Formula, Symmetry, Theory, Mn²⁺ emission energy [eV]
Sr4CdO5, R-3m, "a hybrid's calculation of manganese's light (HSE06 ΔSCF on r²SCAN+U's structure, scaled to measurement)", 1.899